Within DFT (r2SCAN), tetragonal SnSi₃ (space group P-4m2, tetragonal) (at p = 1 GPa) is found to have a lowest optical phonon at the zone centre (negative if imaginary) of 105.4 cm⁻¹, a mean lattice thermal conductivity at 300 K of 62.78 W/(m K), a lattice thermal conductivity across the c axis at 300 K of 69.31 W/(m K), a lattice thermal conductivity along the c axis at 300 K of 49.71 W/(m K) and a mean lattice thermal conductivity at 300 K with a single isotope of each element of 70.46 W/(m K). rhombohedral Cd₂Zn₃S₃Se₂ (space group R3m, rhombohedral) was studied in Stillinger-Weber (force field), where its lowest optical phonon at the zone centre (negative if imaginary) equals 43.59 cm⁻¹. orthorhombic Sc₂HfTe₄ (space group Cmmm, orthorhombic) (under biaxial strain of +1% in the (001) plane) was studied in SevenNet-0 (machine-learned potential), where its lowest optical phonon at the zone centre (negative if imaginary) equals -38.46 cm⁻¹. Within WC, tetragonal Zn₂LaSi₂ (space group P4/mmm, tetragonal) is found to have a lowest optical phonon at the zone centre (negative if imaginary) of 74.52 cm⁻¹. Within PET-OMat-S (machine-learned potential), cubic LiNbRhTl (space group F-43m, cubic) is found to have a lowest optical phonon at the zone centre (negative if imaginary) of 146.1 cm⁻¹. omega-Nb (space group P6/mmm, hexagonal) (+1.5% [1-100] uniaxial strain) was studied in hybrid DFT (HSE06), where its lowest optical phonon at the zone centre (negative if imaginary) equals -162.0 cm⁻¹. AlB2N3 (space group Imm2) was studied in DFT (PBEsol), where its lowest optical phonon at the zone centre (negative if imaginary) equals 349.9 cm⁻¹, its mean lattice thermal conductivity at 300 K equals 151.8 W/(m K) and its mean lattice thermal conductivity at 300 K with a single isotope of each element equals 161.0 W/(m K). ScBiO2I2 (space group P4mm) was studied in rVV10, where its lowest optical phonon at the zone centre (negative if imaginary) equals 19.08 cm⁻¹. Within DFT (PBEsol), TaMoAu2 (space group Cmmm) is found to have a lowest optical phonon at the zone centre (negative if imaginary) of 61.08 cm⁻¹. monoclinic CdPb₃SSeTe₂ (space group Cm, monoclinic) was studied in DFT (LDA), where its lowest optical phonon at the zone centre (negative if imaginary) equals 31.64 cm⁻¹. Within DFT (PBEsol), tetragonal CaSnTe₂ (space group P4/mmm, tetragonal) is found to have a lowest optical phonon at the zone centre (negative if imaginary) of 25.41 cm⁻¹. tetragonal MgTi₂Rh₃ (space group P4/mmm, tetragonal) was studied in DFT (PBEsol), where its lowest optical phonon at the zone centre (negative if imaginary) equals 102.2 cm⁻¹, its resistivity from phonons at 300 K (in the basal plane) equals 34.67 μΩ cm, its resistivity from phonons at 300 K (along c) equals 110.1 μΩ cm, its electron-phonon coupling constant λ equals 0.560 and its electrons' mean free path at 300 K equals 6.213 nm. monoclinic Mn₆Se₄TeS (space group Cm, monoclinic) was studied in PET-OMat-S (machine-learned potential), where its lowest optical phonon at the zone centre (negative if imaginary) equals 36.66 cm⁻¹. rhombohedral Na₂CaGeCl₆ (space group R3, rhombohedral) (under biaxial strain of -1.5% in the (0001) plane) was studied in DFT (PBEsol), where its lowest optical phonon at the zone centre (negative if imaginary) equals 75.73 cm⁻¹, its mean electronic relative permittivity equals 3.345, its long-wavelength refractive index (mean over directions) equals 1.829 and its birefringence (extraordinary less ordinary index) equals 0.019. Within DFT (r2SCAN), γ-Si₃N₄ (space group Fd-3m, cubic) (+4.5% [111] uniaxial strain) is found to have a lowest optical phonon at the zone centre (negative if imaginary) of 294.4 cm⁻¹, a mean lattice thermal conductivity at 300 K of 72.42 W/(m K), a lattice thermal conductivity across the c axis at 300 K of 75.92 W/(m K), a lattice thermal conductivity along the c axis at 300 K of 65.43 W/(m K) and a mean lattice thermal conductivity at 300 K with a single isotope of each element of 73.91 W/(m K). When unstrained Si3N4 (P63/m) is measured, the thermal conductivity is 20 W/(m K) (ceramic, 298 K, hot-pressed 1900 °C, 4 wt% Y2O3 additive), the thermal conductivity is 69 W/(m K) (in the basal plane, 300 K) and the thermal conductivity is 180 W/(m K) (along c, 300 K). Within optB88-vdW, rhombohedral CsRbH₂ (space group R3m, rhombohedral) is found to have a lowest optical phonon at the zone centre (negative if imaginary) of 43.83 cm⁻¹.